When orthorhombic ordered PbS$_{0.25}$Se$_{0.5}$Te$_{0.25}$ (F222) (-1.5% biaxial strain in the (110) plane) is calculated with hybrid DFT (HSE06), the calculated bandgap energy is 0.34 eV.
We ran rSCAN on cubic NbIrCuAl (P$\bar{4}$3m) and found that its calculated bandgap energy is 0.00 eV.
We ran hybrid DFT (HSE06) on In5AgSeS7 (R3m) and found that its calculated bandgap energy is 0.98 eV.
We ran MN15 on LaCsSTe (R3m) and found that its calculated bandgap energy is 3.20 eV.
When monoclinic Ba$_{3}$La$_{2}$(CO$_{3}$)$_{5}$F$_{2}$ (C2/m) is calculated with DFT (r2SCAN), the calculated bandgap energy is 4.76 eV.
We ran r2SCAN+SOC on orthorhombic Cs$_{2}$HgBr (Cmcm) and found that its calculated bandgap energy is 0.00 eV.
We ran r2SCAN+rVV10 on trigonal InSb$_{4}$Se$_{7}$ (P$\bar{3}$m1) and found that its calculated bandgap energy is 0.00 eV.
When Pd2AuSbSn (P3m1) is calculated with DFT (r2SCAN), the calculated bandgap energy is 0.00 eV.
We ran hybrid DFT (HSE06) on monoclinic Sr$_{2}$SiTe$_{2}$Se$_{2}$ (P2$_{1}$/m) and found that its calculated bandgap energy is 1.68 eV.
We ran hybrid DFT (HSE06) on monoclinic Ni$_{2}$PtS$_{6}$ (C2/m) and found that its calculated bandgap energy is 0.57 eV.
We ran r2SCAN+rVV10 on trigonal Ru$_{3}$Ir$_{2}$Co (P$\bar{3}$m1) and found that its calculated bandgap energy is 0.00 eV.
We ran OFR2 on trigonal Ti$_{3}$Ru$_{4}$Ni$_{2}$Al$_{3}$ (P$\bar{3}$m1) (P-3m1 order with 33% unlike pairs) and found that its calculated bandgap energy is 0.00 eV.
When monoclinic Zn$_{3}$Sb$_{2}$O$_{8}$ (P2$_{1}$/c) is calculated with hybrid DFT (HSE06), the calculated bandgap energy is 3.17 eV.
When tetragonal MgSc$_{2}$Se$_{4}$ (magnesium scandium selenide) (P$\bar{4}$2m) is calculated with MS-B86bl, the calculated bandgap energy is 2.55 eV. When MgSc2Se4 (Fd-3m) is measured, the band gap is 2.3 eV (powder, optical absorption).
We ran HSE06+D3 on monoclinic CaZrGeO$_{5}$ (C2/c) and found that its calculated bandgap energy is 5.77 eV.
When K₂NaPuBr₆ (No. 14) is calculated with hybrid DFT (HSE06), the calculated bandgap energy is 3.51 eV.
We ran hybrid DFT (HSE06) on monoclinic C$_{4}$H$_{10}$HgS$_{2}$ (C2/c) and found that its calculated bandgap energy is 3.95 eV.
When rhombohedral Zn$_{3}$InAlSe$_{6}$ (R3) is calculated with mBJ, the calculated bandgap energy is 2.33 eV.
We ran r2SCANh on triclinic Sr$_{4}$La$_{2}$Bi$_{2}$Mg$_{3}$NiTa$_{2}$Sb$_{2}$O$_{24}$ (P$\bar{1}$) and found that its calculated bandgap energy is 4.47 eV.
We ran DFT (PBEsol) on cubic Yb$_{2}$Ti$_{2}$O$_{7}$ (ytterbium titanate) (Fd$\bar{3}$m) and found that its calculated bandgap energy is 0.00 eV.
When Ge2AsS2 (C2/m) is calculated with hybrid DFT (HSE06), the calculated bandgap energy is 0.00 eV.
We ran r2SCAN+rVV10 on CuNb2S4 (P3m1) and found that its calculated bandgap energy is 0.00 eV.
We ran evGW@r2SCAN on Bi4P2Se3S (Cm) (remark: doubtful: the step to a band edge, which was taken from another method's bands, may not hold here) and found that its calculated bandgap energy is 0.64 eV.
We ran SOGGA11 on nine-layer rhombohedral barium ruthenate (+1.6% uniaxial strain along [0001]) and found that its calculated bandgap energy is 0.00 eV.
When Cs4Se2Te3S (P1) is calculated with hybrid DFT (HSE06), the calculated bandgap energy is 1.42 eV.
We ran MS2 on monoclinic RbAuI$_{3}$ (C2/m) and found that its calculated bandgap energy is 0.66 eV. As measured, RbAuI3 (C2/m) has a band gap of 1.11 eV (distorted double perovskite, monoclinic, powder absorption spectroscopy).
We ran hybrid DFT (HSE06) on triclinic Ir$_{3}$Pt$_{2}$Ni (P$\bar{1}$) and found that its calculated bandgap energy is 0.00 eV.
We ran hybrid DFT (HSE06) on monoclinic Cs$_{5}$H$_{4}$Br (C2/m) and found that its calculated bandgap energy is 3.86 eV.
When monoclinic KMnSnCl$_{5}$ (C2/c) is calculated with hybrid DFT (HSE06), the calculated bandgap energy is 3.89 eV.
We ran hybrid DFT (HSE06) on YAgF4 (I41md) and found that its calculated bandgap energy is 4.26 eV.
We ran hybrid DFT (HSE06) on a (11$\bar{2}$0)-cut slab of CdInSbSe (about 9 Å thick (on the ordered crystal's own axes)) and found that its calculated bandgap energy is 1.79 eV.
When monoclinic CsThTe$_{2}$Br (P2$_{1}$/m) is calculated with r2SCAN+rVV10, the calculated bandgap energy is 1.88 eV.